[r2SCAN] CaSc2S4 (Pnma): volume = 20.8 Å³ per atom [expt.: volume 20.63 Å³/atom (diffraction)]
[r2SCAN] La2Pt4Ga3Al (P-4m2) (remark: elastically unstable): theoretical density = 11 g/cm^3
[DD-RSH-CAM] gallium(III) phosphide (GaP), point defect Ga(i) (remark: further charges may be stable): full width at half maximum of the emission band at room temperature for electron capture at charge +2 = 0.19 eV
[r2SCAN] Ti2NbAuN (P4/mmm): (ρλ)_max (worst transport axis) = 27.6 ×10⁻¹⁶ Ω m², spin polarization of the current = -16 %
[r2SCAN] silver difluoride (AgF2) (Pna21): maximal altermagnetic spin-splitting energy = 0.17 eV, average altermagnetic spin splitting = 0.017 eV, energy gain of the most stable altermagnetic configuration over the lowest non-altermagnetic one = 8.6 meV per magnetic atom
[r2SCAN+rVV10] HfAlOxNy glass (Hf:Al = 88:12, O:N = 59:41) (remark: a learned potential made the glass): optical dielectric constant = 5.51, εs = 24.4
[rev-vdW-DF2] SnZnTe2 (P63mc): formation energy per atom = -0.23 eV per atom
[r2SCAN+rVV10] BaAg2ThI8 (P-1): ΔE_hull = 57 meV/atom, atomisation energy per atom = 3.35 eV per atom, theoretical density = 5.23 g/cm^3, E_form (SOC) = -1.125 eV per atom
[rVV10] Nb2Se (P4/nmm): formation energy per atom = -0.48 eV per atom
[PBEsol] V3W3N4 (P4mm), neutral point defect v(N) (site 3 of 4), simulation box of 40 atoms: DOS within ~0.4 eV of EF = 0.510 states/eV per atom
[MACE-MPA-0+D3(BJ) (machine-learned potential)] BiSb3P4S4 (P1) (remark: doubtful: it relaxed to a cell whose proportions differ from the given one's by over 8%): volume = 24.2 Å³ per atom
[r2SCAN] Mn2AlCr3Se8 (R-3m): ΔE_hull = 7 meV/atom, atomisation energy per atom = 3.83 eV per atom, theoretical density = 5.06 g/cm^3
[r2SCAN+U] KBa7Fe2Ti3Nb3O24 (R3m): volume = 13.2 Å³ per atom
[r2SCAN+rVV10] Ba4MnSb4 (P42/nmc): PDOS(EF) of barium 5d orbitals per eV per atom of Ba = 0.24, PDOS(EF) of manganese 3d orbitals per eV per atom of Mn = 0.19, PDOS(EF) of antimony 5s orbitals per eV per atom of Sb = 0.011, PDOS(EF) of antimony 5p orbitals per eV per atom of Sb = 0.75
[r2SCAN+rVV10] HfScIr2 (Pm-3m): volume = 17.0 Å³ per atom
[r2SCAN] MgCoIrGa (F-43m): perceptual lightness L* = 83, CIE a* = 0.00, CIE 1976 b* coordinate = 8, metric chroma C*ab = 8
[r2SCAN with HSE06 band edges] stillwellite-type barium borophosphate, point defect B(i): (0/2−) level's depth below the conduction band minimum = 2.67 eV, (2−/3−) level's depth below the conduction band minimum = 1.14 eV
[PBEsol] LiCu2AgZrSe4 (P-42m): calculated lowest direct bandgap = 1.440 eV
[r2SCAN+rVV10] neptunium(III) iodide (NpI3) (Cmcm): average on-site force constant of Np = 97 N/m, average on-site force constant of I = 59 N/m
[r2SCAN+U] Co8O2(AsO6)(AsO4)2 (C2/m): calculated energy gap = 0.06 eV
[r2SCAN] HoCo3B2 (P6/mmm): F_vib(50 K) = 57 meV/atom, F_vib(100 K) = 56 meV/atom, F_vib(200 K) = 45 meV/atom, F_vib(298 K) = 27 meV/atom, F_vib(600 K) = -68 meV/atom, F_vib(1000 K) = -250 meV/atom
[HSE06] EuI2·2H2O (C2/c): calculated direct gap Eg^dir = 3.58 eV, calculated fundamental gap including spin–orbit effects = 3.27 eV
[r2SCAN] CdZn3O4 (Pmn21): ΔE_hull = 25 meV/atom, atomisation energy per atom = 3.62 eV per atom, theoretical density = 6.05 g/cm^3
[r2SCAN with HSE06 band edges] kesterite Ag2ZnGeS4 (I-4), S vacancy, in the growth that favours it most: formation energy with the Fermi level at midgap = 1.59 eV